Computed values

With r2SCAN, we obtain for trigonal CaMgPt2Si2(10-11) surface (P-3m1) (half a layer of Mg termination above Pt) a γ_surf of 1.24 J/m².

With r2SCAN, we obtain for DyAl3 (P63/mmc) an exothermicity of the reaction with Mg(s) of 0.00 eV per Mg atom and a first-step mass gain due to Mg uptake of 0.0 %.

With DD-r²SCANH, we obtain for fergusonite lutetium tantalate (C2/c) a calculated largest energy gap near the Fermi level of 6.650 eV and a calculated ε(lowest unoccupied) − ε(highest occupied) of 6.650 eV.

With HSE06 + SOC, we obtain for free carriers (electrons) in γ-calcium orthogermanate a thermopower at 900 K for a doping level of 1e+18 cm⁻³ of -538 μV/K, a thermopower at 900 K for a doping level of 1e+19 cm⁻³ of -341 μV/K and a thermopower at 900 K for a doping level of 1e+20 cm⁻³ of -159 μV/K.

With r²SCANh, we obtain for cubic lithium barium hydride (LiBaH3) (Pm-3m) a calculated smallest direct gap of 3.77 eV, a crystallographic density Dx of 3.84 g/cm3 and an energy above the lowest-energy combination of other phases of -58 meV/atom. Experimentally, LiBaH3 (Pm-3m) has a density of 3.756 g/cm³ (perovskite, X-ray powder diffraction).

With r²SCAN shifted to the HSE06 gap, we obtain for tetragonal Pb6(BAs4O16)(AsO4) (P-4) a n⊥c (λ = 589 nm) of 1.98 and an index of refraction for c-polarized light (589 nm) of 1.99.

Calculations on trigonal BaAlGeH (P3m1) with r2SCAN (remark: signs depend on the cell's orientation) yield a 33 component of the linear electro-optic tensor r of -7.37 pm/V, a 51 component of the linear electro-optic tensor r of -0.50 pm/V, a 22 component of the linear electro-optic tensor r of 0.44 pm/V and a 13 component of the linear electro-optic tensor r of -0.22 pm/V.

Calculations on tetragonal AuBiOSe (P4/nmm) with SCAN (remark: doubtful: the gap is so narrow that the bands may be inverted) yield a direction-averaged hole mass mh (harmonic mean) of 0.268 m0.

With HSE06, we obtain for L12 trinickel aluminide (under biaxial strain of +1.2% in the (110) plane) a wavenumber of the lowest-lying optical phonon at the Brillouin zone centre (negative if imaginary) of 207.4 cm-1.

With PBEsol, we obtain for orthorhombic CaY2Se4 (Imma) an effective mass of electrons of 0.37 m0.

Calculations on triclinic CrCm6Ge2S14 (P1) with r2SCAN yield a minimum germanium–sulfur bond distance d_min of 2.18 Å, a minimum chromium–sulfur bond distance d_min of 2.48 Å and a shortest Cm–S bond length of 2.74 Å.

With r2SCAN, we obtain for Cs2AmF6 (P-3m1) an E_above_hull of 0.0 meV/atom, a cohesive energy per atom of 4.37 eV atom⁻¹, a crystallographic density Dx of 5.58 g/cm3 and a formation energy per atom including spin-orbit coupling of -3.428 eV atom⁻¹.

With r²SCAN+rVV10, we obtain for rhombohedral Sn3Sb8 (R-3m) an electronic density of states N(EF) with SO coupling of 0.17 per eV per atom.

With HSE06, we obtain for WGe2 (I4/mmm) (-0.5% uniaxial strain along [110]) a wavenumber of the lowest-lying optical phonon at the Brillouin zone centre (negative if imaginary) of 167.0 cm-1.

Calculations on orthorhombic calcium orthostannate (Ca2SnO4) (Pbam) with sX-LDA yield a calculated Eg of 4.16 eV. Experimentally, Ca2SnO4 (Pbam) has a band gap of 5.05 eV.

Calculations on tetragonal ordered Ta2W0.5Mo0.5 (P4/mmm) with r2SCAN yield a λ of 0.70, a relative contribution of the three lowest phonon branches to λ of 36 %, a superconducting Tc of 3.3 K, a Tc (anisotropic) of 3.7 K, a superconducting transition temperature from the McMillan formula of 3.7 K and a Tc (Allen-Dynes) of 3.8 K.

With r²SCAN+rVV10, we obtain for Imm2 Cu2SnTe3(121) on C2/c Nb2O5(100) (remark: this method failed a lab check: work of separation) a work of separation W_sep of 0.47 J/m².

With PBE0@PBE, we obtain for a two-dimensional crystal of orthorhombic ordered GeS0.5Se0.5 (Pmc21) (1L nanosheet) a surface EA of 2.82 eV.

With r2SCAN, we obtain for monoclinic Pt3Bi2Te2 (C2/m) a plasma energy of 4.40 eV, an rms Fermi velocity ⟨v_F²⟩^(1/2) of 5.94 ×10⁵ m/s, a ρ0 × λ of 16.2 ×10⁻¹⁶ Ω m², a plasma frequency along the direction where it is lowest of 3.48 eV, a maximum plasma energy ħω_p of 5.22 eV and a ρλ product along the best axis of 12.2 ×10⁻¹⁶ Ω m².

With r2SCAN, we obtain for orthorhombic PrRhGe (Pnma) a ⟨ε2^inter⟩ (800–2500 nm) of 37.

With r2SCAN, we obtain for cubic Nb4Ru7Ge6 (Im-3m) an ε′(633 nm) of 7.6 and an imaginary part of the dielectric function at 633 nm of 38.

Calculations on tetragonal Pt5Zn (P4/mmm) with MS-B86bl yield a D(E) averaged from about 0.2 eV below to about 0.2 eV above EF of 1.211 states/eV per atom.

With r²SCAN+rVV10, we obtain for rhombohedral Cu3VS3 (R-3) a magnetization M of 0.29 μB per atom.

With LC-ωPBE, we obtain for monoclinic Y2Sc3N5 (C2/m) a wavenumber of the lowest-lying optical phonon at the Brillouin zone centre (negative if imaginary) of 160.6 cm-1.

Calculations on GaTe (R-3m) with r²SCAN+rVV10 and r²SCAN yield an electron polaron coupling constant α of 0.226, an electron polaron binding energy of 5.6 meV, an effective mass of the electron polaron of 0.25 m0, an αh of 0.267, a stabilisation energy of the hole polaron of 6.7 meV and a hole polaron effective mass of 0.24 m0.

Calculations on orthorhombic ordered CsPbI0.5Cl2.5 (Amm2) with r²SCAN shifted to the HSE06 gap + SOC yield a RI at 589 nm (along a) of 2.13, a refractive index along the b axis at 589 nm of 2.36 and an index of refraction for c-polarized light (589 nm) of 2.06.

Calculations on Nb2C (Pnnm) with PBEsol+DMFT yield a maximum long-time d-shell magnetic moment in the paramagnetic phase of 0.053 μB, a largest instantaneous d-electron local moment of 1.687 μB and a quasiparticle mass renormalisation of 1.076.

With r2SCAN, we obtain for cubic Laves phase YFe2 a maximum local moment m_max of 2.56 μB, a saturation magnetisation μ_0M_s of 0.86 T, a magnitude of the spin polarisation of the Fermi-level density of states of 75 % and a magnetic energy difference ΔE = E_other − EFM (lowest-energy other order) of 76 meV per magnetic atom. In experiments on it, the ordered moment is 1.77 μB (cubic, for Fe, from net magnetization and neutron Y moment) and the saturation moment per atom is 1 μB (10 K, saturation magnetisation).

With r²SCAN+rVV10, we obtain for monoclinic MgSb2Se4 (C2/m) an avg. Bader charge (Mg) of 1.66 e, an avg. Bader charge (Sb) of 1.03 e and an avg. Bader charge (Se) of -0.93 e.

With r2SCAN, we obtain for cubic Ni20Ga3B6 (Fm-3m) an Im ε_inter at ħω = 0.5 eV of 85, an Im ε_inter at ħω = 0.75 eV of 92, an Im ε_inter at ħω = 1 eV of 55, an Im ε_inter at ħω = 1.25 eV of 31, an Im ε_inter at ħω = 1.5 eV of 23 and an Im ε_inter at ħω = 2 eV of 18.

Calculations on trigonal Zr2MoC2N (P-3m1) with OFR2 yield a D(E) averaged from about 0.2 eV below to about 0.2 eV above EF of 0.356 states/eV per atom.

Calculations on the V_Mg defect in tetragonal ordered Mg0.5Cd0.5SiP2 (I-4) with r²SCAN with HSE06 band edges yield a number of unpaired spins in charge state -1 of 1 and a number of unpaired spins in charge state -2 of 0.00.